{"compound": "AsCl₂F", "space_group": "Cm", "system": "at a pressure of 2 GPa", "method": "PBEsol+D3(BJ)", "reciprocal of the direction-averaged inverse hole effective mass [m_0]": 1.245}
{"compound": "GeMg₂Pt₃", "space_group": "P6₃/mmc", "method": "r²SCAN", "N(E_F) including spin-orbit coupling [per eV per atom]": 0.28}
{"compound": "C2Cl3N", "space_group": "P21/c", "system": "at 1.5 GPa", "method": "evGW0@PBEsol", "calculated band gap E_g [eV]": 7.6}
{"compound": "Ge₂MnSe₄", "space_group": "Pnma", "system": "double counting: following, bands: r2scan, kelvin: 600", "method": "r2SCAN+DMFT at 600 K", "relative DMFT spectral weight of the magnetic ions at the poorer gap edge (taken as 0 for no gap or a gap set by a wide band) [%]": 2}
{"compound": "RhSc₆Sn₂", "space_group": "P6̄2m", "method": "r²SCAN", "calculated band-gap energy (incl. SOC) [eV]": 0.00}
{"compound": "Br₆Ca₂Ge", "space_group": "P3̄1m", "method": "r2SCAN+rVV10", "electron effective mass m* [m_0]": 1.50}
{"compound": "glassy Ge₀.₁₅Te₀.₀₈Se₀.₇₇", "method": "r2SCAN+rVV10", "remark": "a learned potential made the glass", "volumetric mass density [g/cm^3]": 4.372, "Young modulus [GPa]": 14.414, "average coordination number Z": 2.327, "bond length (mean) [angstrom]": 2.407, "E_form [eV atom⁻¹]": -0.044}
{"compound": "ordered In₀.₇₅Al₀.₂₅Sb", "space_group": "I4̄2m", "method": "r2SCAN+rVV10", "formation energy relative to the convex hull [meV atom⁻¹]": 1, "atomisation energy per atom [eV atom⁻¹]": 3.07, "ρ_calc [g/cm^3]": 5.37, "formation energy E_f calculated with spin–orbit coupling (SOC) [eV atom⁻¹]": -0.211}
{"compound": "BaSrCa2Pd", "space_group": "P4/mmm", "method": "r²SCAN", "400–700 nm absorption cross section per volume of a sphere in water in the small-particle limit [μm²/μm³]": 45, "700–1350 nm absorption cross section per volume of a sphere in water in the small-particle limit [μm²/μm³]": 8.9}
{"compound": "CoNi2", "space_group": "Cmcm", "method": "HSE03", "calculated band gap E_g [eV]": 0.0}
{"compound": "Li2SnF6", "space_group": "P321", "method": "GGA-PBEsol", "ε_s": 8}
{"compound": "Mn₂ScSi₂", "space_group": "I4/mmm", "method": "HISS", "magnetic moment per atom [μB per atom]": 1.6}
{"compound": "Al₃CoSc₃Sn₂", "space_group": "P6̄2m", "system": "fixed Sc₃CoAl₃Ge₂ cell", "method": "GAM", "calculated band gap E_g [eV]": 0.0}
{"compound": "P2/c LuTaO4(010) on I4/mcm SrS2(112)", "method": "r2SCAN+rVV10", "interfacial work of separation [J/m^2]": 0.619, "minimum distance across the interface d_min [angstrom]": 2.49, "dipole-induced potential shift at the interface [eV]": 0.814}
{"compound": "CrS", "space_group": "P6₃/mmc", "method": "r²SCAN", "remark": "not the ground state", "volume [A^3/atom]": 17, "experimental value": "volume 14.81 Å³/atom (diffraction)"}
{"compound": "VMoO5", "space_group": "C2/m", "method": "r2SCAN+U", "shear modulus G [GPa]": 38, "Young modulus [GPa]": 98}
{"compound": "AlBNa₂Se₄", "space_group": "I4̄", "method": "vdW-DF2", "calculated direct band gap [eV]": 2.501}
{"compound": "Mn₂Se₄Ti", "space_group": "Cm", "system": "at a temperature of 300 K", "method": "r²SCAN", "cutoff frequency for 50% of the phonon heat transport [cm^-1]": 48, "cutoff frequency for 90% of the phonon heat transport [cm^-1]": 113}
{"compound": "CoPtRh₆", "space_group": "P4/mmm", "method": "r²SCAN", "ΔH_f [eV atom⁻¹]": 0.0}
{"compound": "KIr2F11", "space_group": "I4/mcm", "method": "r²SCAN", "V_zz(K) [×10²¹ V/m²]": 0.74, "EFG asymmetry parameter η at the K site": 0.01, "magnitude of the K quadrupole coupling constant [MHz]": 1.07, "K NQR frequency ν_NQR (highest line) [MHz]": 0.536}
{"compound": "B₃Ga₂Li₂O₉Rb", "space_group": "P2/c", "method": "r²SCAN", "rubidium phonon band centre [cm^-1]": 74, "lithium phonon band centre [cm^-1]": 461, "gallium phonon band centre [cm^-1]": 247, "boron phonon band centre [cm^-1]": 900, "oxygen phonon band centre [cm^-1]": 507}
{"compound": "marcasite-type FeP2", "space_group": "Pnnm", "method": "r²SCAN", "ε_s": 30}
{"compound": "CaYON", "space_group": "P4/mmm", "method": "r²SCAN", "average atomic basin volume of calcium from Bader analysis [Å3]": 11.5, "average atomic basin volume of yttrium from Bader analysis [Å3]": 13.2, "average atomic basin volume of oxygen from Bader analysis [Å3]": 15.2, "average atomic basin volume of nitrogen from Bader analysis [Å3]": 17.2}
{"compound": "Cs2(OH)I", "space_group": "P21/m", "method": "r2SCAN+rVV10", "calculated smallest direct band-gap energy E_g,dir [eV]": 4.02, "calculated band-gap energy (incl. SOC) [eV]": 3.87}